r²SCAN predicts that the La-Mg-Ni-Cu compound La2Mg4NiCu (Amm2) has an electron phonon coupling lambda of 0.33, a three lowest branches share of lambda of 34 %, a superconducting temperature of 0.00 K, a superconducting temperature anisotropic of 0.00 K, a Sommerfeld coefficient with phonon enhancement of 12 mJ/(K² mol of formula units) and a states of both spins at Fermi level of 0.48 per eV per atom.
r²SCAN gives the (1 1 0) surface of cobalt silicide (Co5Si) (P4/mmm) (thickness t = 5.4 Å) a density of states within about 0.2 eV of the Fermi level of 0.756 states/eV per atom, a spin polarisation near the Fermi level of -60.55 % and a largest spin moment on one atom of 2.011 μB.
HSE predicts that sodium indium hafnium fluoride (NaInHfF6) (P-31c) has a calculated least direct gap of 5.30 eV, a calculated band gap with spin-orbit coupling of 5.29 eV and a calculated least direct gap with spin-orbit coupling of 5.29 eV.
r²SCAN+SOC gives the Fe-Rh-Ir compound FeRh2Ir5 (I4/mmm) a magnetic anisotropy constant of 1.88 MJ/m³ and a magnetic anisotropy energy of 1.3 meV per magnetic atom.
r²SCAN+rVV10 predicts that the (010) surface of BaPdS2 (Cmcm) (ending in Ba over 2 S) has a surface energy of 0.59 J/m2.
r²SCAN gives Li2CdSiSe2Te2 (Fmm2) a lowest optical phonon at the zone centre (negative if imaginary) of 44.46 cm⁻¹.
r²SCAN with HSE06 band edges predicts that C at the As position in hafnium rhodium iridium arsenide (Hf2RhIrAs2) (Pm) (1b (0.12 0.5 0.88), allowed μi giving the lowest defect E_form) (remark: further charges may be stable) has a formation energy with Fermi level at valence band top (charge 0) of 5.29 eV and a formation energy with Fermi level at valence band top (charge -1) of 5.42 eV.
r²SCAN+rVV10 gives palladium rhodium telluride (PdRhTe4) (P2/m) a bulk modulus of 60 GPa.
rev-vdW-DF2 predicts that C2ClNO (P-1) (under 1 GPa) has a volume of 15.6 Å³/atom.
r²SCAN predicts that the Sc-Co-Ru compound Sc4Co3Ru (P4/mmm) has a largest atomic moment of 1.26 μB, a magnetisation of 0.00 T and a size of the spin polarisation at Fermi level of 0.00 %.
r²SCAN+rVV10 with HSE06 band edges predicts that a WSi2(110) contact to 1L GaSe (remark: this method failed a lab check: a barrier's change between two contacts, against spectra) has an electron barrier of 0.68 eV and a hole barrier of 2.308 eV.
r²SCAN+U predicts that magnesium manganese fluoride (MgMnF5) (P-1) has a field gradient Vzz (Mg) of 1.40 ×10²¹ V/m², a field gradient's asymmetry (Mg) of 0.19, a quadrupole coupling size (Mg) of 6.75 MHz and a highest NQR line (Mg) of 2.01 MHz.
MACE-MPA-0 (machine-learned potential) predicts that SrNiGe3 (Fmm2) has a highest zone-centre vibration of the computed cell of 223.7 cm⁻¹.
r²SCAN predicts that Cs2Li2GeO4 (P-1) (calculated at 300 K) has a lattice thermal conductivity of 1.1 W/(m K), an isotopically pure lattice thermal conductivity of 1.1 W/(m K), a lattice thermal conductivity in 100 nm grains of 0.91 W/(m K), a lattice thermal diffusivity of 0.54 mm²/s, an isochoric heat capacity of 1.97 MJ/(m³ K) and a heat capacity weighted anharmonic linewidth percent of frequency of 4.4.
HSE06+SOC gives negative charge carriers (e⁻) in hexagonal Rb3Bi a Seebeck coefficient at 900 K (doping 1e+18 per cm³) of -76 μV/K, a Seebeck coefficient at 900 K (doping 1e+19 per cm³) of -77 μV/K and a Seebeck coefficient at 900 K (doping 1e+20 per cm³) of -68 μV/K.
r²SCAN+rVV10 predicts that inverse perovskite Sr3SbN has a highest phonon frequency of 426 cm-1, a highest longitudinal phonon frequency at gamma of 361 cm-1, a mean phonon frequency of 152 cm-1, a Debye temperature of the mean phonon frequency of 291 K, a widest phonon gap of 28 cm-1 and a zero point energy of 28.2 meV/atom.
r²SCAN gives zirconium palladium arsenide (Zr6PdAs2) (P-62m) a states at the Fermi level of 0.73 per eV per atom.
r²SCAN+rVV10 gives Tl2HfI2Cl4 (C2/m) a calculated band gap of 3.13 eV.
r²SCAN+rVV10 gives wurtzite cadmium sulfide a spontaneous polarisation of 52.6 μC/cm², a switching barrier upper bound of 69.6 meV/atom, a polar well depth upper bound of 69.6 meV/atom, an ideal switching field upper bound of 21.0 MV/cm and a non-polar reference's energy above the crystal of 69.6 meV/atom.
Experiment gives BN (P63/mmc) a volume of 9.04 Å³/atom (diffraction). LDA predicts that h-boron nitride has a volume of 8.7 Å³/atom.
r²SCAN predicts that Pd2Ni3GeSi3 (Amm2) (remark: doubtful: it includes the strain energy of another functional's geometry) has an energy of formation of -0.34 eV/atom.
HSE gives vanadium tungsten oxide (V5W3O20) (P1) a calculated band gap of 1.76 eV.
r²SCAN+rVV10 predicts that Co at the Ni position in Hf-Ru-Ni-Zn compound HfRuNiZn (Pmmm) (1 out of 8) has a density of states within about 0.4 eV of the Fermi level of 0.273 states/eV per atom.
r²SCAN+rVV10 gives barium silver bismuth antimonide (Ba2Ag3BiSb4) (P-4m2) a states at the Fermi level per eV per atom of its element (Ba 5d) of 0.11, a states at the Fermi level per eV per atom of its element (Ag 4d) of 0.039, a states at the Fermi level per eV per atom of its element (Bi 6s) of 0.008, a states at the Fermi level per eV per atom of its element (Bi 6p) of 0.24, a states at the Fermi level per eV per atom of its element (Sb 5s) of 0.031 and a states at the Fermi level per eV per atom of its element (Sb 5p) of 0.26.
r²SCAN gives strontium germanide (Sr5Ge7) (P-62m) a unscreened plasma energy of free electrons of 2.41 eV, a least unscreened plasma energy over polarisations of 1.21 eV, a lowest plasmon of 12.45 eV, a sunlight absorbed by an opaque piece of 57 %, a daylight through a 10 nm film of 33 % and a width of hyperbolic range of 0.00 eV.
r²SCAN+U predicts that magnesium manganese fluoride (MgMn2F6) (R-3) has a shear modulus of 14.2 GPa, a Young's modulus of 33.9 GPa, a Poisson ratio of 0.20, a density of 3.05 g/cm³, a hydrostatic bulk modulus of 18.6 GPa and a universal anisotropy index of 3.2.
r²SCAN gives Y3MgIn (Cmcm) a nearest neighbours (Y–In) of 3.26 Å and a nearest neighbours (Y–Mg) of 3.26 Å.
SOGGA11 gives the Sr-Mg-Zn-Ga compound SrMg2ZnGa (I4mm) a volume of 26.5 Å³/atom.
r²SCAN+rVV10 with HSE06 band edges predicts that the SnO(001)/SrSnO3(010) heterojunction has a valence offset (film less substrate) of 3.07 eV and a conduction offset (film less substrate) of -0.258 eV.
diffusion Monte Carlo on cohesion (with LDA's fixed nodes, against r²SCAN) gives Y2O2(CN2) (P-3m1) a correction by diffusion Monte Carlo to the cohesive energy of 0.10 eV per atom.
r²SCAN predicts that LiSrBS3 (Pnma) has an elastic constant (C11) of 77.4 GPa, an elastic constant (C12) of 20.6 GPa, an elastic constant (C13) of 26.1 GPa, an elastic constant (C22) of 72.5 GPa, an elastic constant (C23) of 17.8 GPa and an elastic constant (C33) of 65.1 GPa.
HSE06+D3 predicts that C2H8AtN (C2/m) has a mean distance from the At site to its 2 nearest neighbours of 2.557 Å.